Simulation summary

Formula; Symmetry; Case; Functional; Result; experiment
1T-PdTe2; -; +2.4% biaxial strain in the (0001) plane; DFT (r2SCAN); "lowest optical phonon at the zone centre (negative if imaginary) 65.20 cm⁻¹; resistivity from phonons at 300 K (in the basal plane) 25.10 μΩ cm; resistivity from phonons at 300 K (along c) 30.70 μΩ cm; electron-phonon coupling constant λ 0.602; electrons' mean free path at 300 K 6.017 nm"; "unstrained PdTe2 (P-3m1): resistivity 23 μΩ cm (single crystal, 295 K, electrical transport), electron–phonon coupling constant 0.572 (by McMillan's formula, McMillan equation); unstrained PdTe2 (layered transition metal dichalcogenide, P-3m1): resistivity 44 μΩ cm (single crystal, in the basal plane, 295 K, four-point resistivity)"
Na3As-type Na3P; -; +2% biaxial strain in the (0001) plane, other dimensions held; DFT (r2SCAN); lowest optical phonon at the zone centre (negative if imaginary) 73.27 cm⁻¹; -
PtTe; P-6m2; -; PET-OMat-S (machine-learned potential); lowest optical phonon at the zone centre (negative if imaginary) 60.41 cm⁻¹; -
layered LiRhO2; -; +1.6% uniaxial strain along [11-20], other dimensions held; DFT-PBEsol; lowest optical phonon at the zone centre (negative if imaginary) 109.3 cm⁻¹; -
chalcopyrite-type LiPN2; -; at 5 GPa; DFT-PBEsol; "lowest optical phonon at the zone centre (negative if imaginary) 343.4 cm⁻¹; mean lattice thermal conductivity at 300 K 52.02 W/(m K); lattice thermal conductivity across the c axis at 300 K 50.05 W/(m K); lattice thermal conductivity along the c axis at 300 K 55.97 W/(m K); mean lattice thermal conductivity at 300 K with a single isotope of each element 54.47 W/(m K)"; -
RhAl3; Pm-3m; -; DFT-PBEsol; "lowest optical phonon at the zone centre (negative if imaginary) 140.3 cm⁻¹; electron-phonon coupling constant λ 0.316; electrons' mean free path at 300 K 10.99 nm"; -
CdZn2SeTe2; I-4m2; -; PET-OMat-S+D3(BJ) (machine-learned potential); lowest optical phonon at the zone centre (negative if imaginary) 41.73 cm⁻¹; -
B2 CoAl; Pm-3m; +2.25% uniaxial strain along [110], other dimensions held; DFT-PBE; lowest optical phonon at the zone centre (negative if imaginary) 300.8 cm⁻¹; -